Calculated properties

## SrTiPt2Sn (I-4m2)
hybrid DFT (HSE06) results
computed Eg: 0.00 eV

## CsCmPo2 (R-3m)
r2SCAN+rVV10 results
electron effective mass: 0.56 m_e

## ordered ZnTe₀.₅Se₀.₅ (R3m, No. 160)
DD-RSH-CAM with spin-orbit coupling results
computed Eg: 1.70 eV
measured: ZnTe0.5Se0.5 (alloy, F-43m): band gap = 2.3 eV

## CuWO₄ (P-1, No. 2)
DFT (r2SCAN) results
shortest W–O distance: 1.74 Å
shortest Cu–O distance: 1.91 Å

## CaAl2SiO6 (C2)
DFT (r2SCAN) results
remark: signs depend on the cell's orientation
electro-optic tensor element r22: 0.49 pm/V
electro-optic tensor element r43: -0.47 pm/V
electro-optic tensor element r32: -0.44 pm/V
electro-optic tensor element r63: -0.06 pm/V
electro-optic tensor element r12: -0.04 pm/V
electro-optic tensor element r41: -0.04 pm/V

## Hf₃Mn₂Zn (P4/mmm, No. 123)
DFT (r2SCAN) results
site-projected magnetic moment of Mn: 3.04 μB
site-projected magnetic moment of Zn: -0.03 μB

## Na₃Sc₂AlSe₆ (C2/m, No. 12)
hybrid DFT (HSE06) results
computed minimum direct band gap: 2.68 eV
computed SOC-corrected band gap: 2.00 eV
computed SOC-corrected minimum direct gap: 2.53 eV

## F-43m ZnS (110)/F-43m BeSe (110) interface
r2SCAN+rVV10 results
valence-band offset (ZnS minus BeSe): -0.40 eV

## Ca₂Pt₇ (R-3m, No. 166)
DFT (r2SCAN) results
number of electrons in occupied 5d states per Pt atom: 9.1
normalized first moment of the occupied Pt 5d projected density of states about EF: -3.29 eV

## ordered In₀.₆Al₀.₄As₀.₈Sb₀.₂(010) surface (Imm2, No. 44), film thickness 4.3 Å
hybrid DFT (HSE06) results
surface formation energy: 0.48 J/m²

## Ba3Cu (P4/mmm)
DFT (r2SCAN) results
unscreened free-electron (Drude) plasma energy: 2.71 eV
lowest bare plasma energy over all polarisations: 2.29 eV
energy of the lowest plasmon mode: 7.33 eV
localised surface plasmon Q factor (−ε1/ε2) for 633 nm light: 0.38
solar absorptivity of the opaque material: 47 %
T_lum (film thickness 10 nm): 47 %

## P-43m Cu₃VSe₄ (110)/Fm-3m CeO₂ (110) junction
r2SCAN+rVV10 results
shortest interatomic distance across the interface: 2.00 Å

## GaVO₄ (Cmcm, No. 63)
r2SCAN+D3(BJ) results
formation energy per atom: -2.34 eV per atom

## SiGe (001) covered by K
r2SCAN with HSE06 band edges results
Schottky barrier Φn: 0.92 eV
Schottky barrier Φp: 0.11 eV

## IrPtGeSi (Pmc2₁, No. 26)
DFT-PBEsol results
bulk modulus B: 192 GPa

## Ca₂ZnSe₂S (Cmc2₁, No. 36)
hybrid DFT (HSE06) results
computed minimum direct band gap: 3.28 eV
calculated density: 3.33 g cm⁻³
energy relative to competing phases: 143 meV/atom

## PdSe₂ (P2₁/c, No. 14), Cl_Se, defect formation energy minimized over growth conditions
r2SCAN+rVV10 with HSE06 band edges results
remark: further charges may be stable
formation energy in the +1 charge state with the Fermi level at the valence band maximum: 1.83 eV
formation energy in the 0 charge state with the Fermi level at the valence band maximum: 1.18 eV
formation energy in the -1 charge state with the Fermi level at the valence band maximum: 1.89 eV

## Ho₂CF₂ (P-3m1, No. 164)
DFT (r2SCAN) results
formation energy per atom: -2.75 eV per atom

## C₄H₁₂CoN₂O₆S₂ (P2₁/c, No. 14)
r2SCAN+rVV10 shifted to the HSE06 gap results
refractive index along the b axis at 589 nm: 1.58
refractive index at 589 nm for light polarized at 28° to a: 1.60
n at 589 nm along the indicatrix axis 11° from the crystallographic c axis: 1.61

## fluorite-type SiO₂
DFT (r2SCAN) results
computed direct gap Eg,dir: 2.675 eV
measured: SiO2 (P42/mnm): optical gap = 8.75 eV (single crystal, 290 K, optical absorption threshold)

## Ga₂TeSe₂ (I4₁md, No. 109), V_Se
r2SCAN+rVV10 with HSE06 band edges results
no. of unpaired e⁻ (charge +2): 0.00
no. of unpaired e⁻ (charge 0): 0.00
no. of unpaired e⁻ (charge -1): 1
no. of unpaired e⁻ (charge -2): 0.00

## Sr5Pt4 (Pnma)
DFT (r2SCAN) results
bulk modulus B: 41 GPa

## CrTe2 (Cmce)
r2SCAN+rVV10 results
saturation magnetic polarisation Js: 0.37 T
degree of spin polarisation at the Fermi energy: 30 %
measured: CrTe2 (P-3m1): saturation moment per atom = 0.7 μB (magnetisation)

## SrFe₄Sn₆ (Fmm2, No. 42)
DFT (r2SCAN) results
single-crystal elastic constant C44: 41.1 GPa
single-crystal elastic constant C55: 44.4 GPa
single-crystal elastic constant C66: 32.1 GPa

## Nb₂MoCu (P4/mmm, No. 123)
DFT (r2SCAN) results
real dielectric function ε1(633 nm): -1.5
imaginary part of the relative permittivity at 633 nm: 26

## β-FeP4 (C2/c), holes
r2SCAN + spin-orbit coupling results
remark: The undoped crystal's own electrons and holes change the coefficient by 10 μV/K or more up to 10¹⁸ per cm³ at 900 K, and the second set's often at heavier doping and lower temperature too. Those values hang on the gap, and on giving electrons and holes the same relaxation time. r2SCAN usually makes a gap too narrow
S (300 K, doping 1e+18 cm⁻³): 612 μV/K
S (300 K, doping 1e+19 cm⁻³): 414 μV/K
S (300 K, doping 1e+20 cm⁻³): 219 μV/K
S (300 K, doping 1e+21 cm⁻³): 62 μV/K

## YTiSi (P4/nmm)
r2SCAN+rVV10 results
formation energy per atom: -0.74 eV per atom

## BaInAlF6 (P3m1)
DFT (r2SCAN) results
modulus of rigidity: 19.5 GPa
modulus of elasticity: 51.7 GPa
Poisson ratio (ν): 0.32
calculated density: 5.00 g cm⁻³
bulk modulus B: 45.9 GPa
universal anisotropy: 0.28

## Ca2Ga2O5 (Fmmm)
SevenNet-l3i5 (machine-learned potential) results
bulk modulus B: 117 GPa

## HfCo₄Ni (F-43m, No. 216)
DFT (r2SCAN) results
absorptive part of the interband relative permittivity at 3 eV: 15
absorptive part of the interband relative permittivity at 5 eV: 10

## Sr₃Ca₂YTe₆ (C2/m, No. 12)
r2SCAN+rVV10 results
modulus of rigidity: 26.8 GPa
modulus of elasticity: 66.5 GPa
Poisson ratio (ν): 0.24
calculated density: 4.94 g cm⁻³
bulk modulus B: 43.0 GPa
universal anisotropy: 1.2

## B2 YSb
r2SCAN+rVV10 results
density of electronic states at εF: 0.52 per eV per atom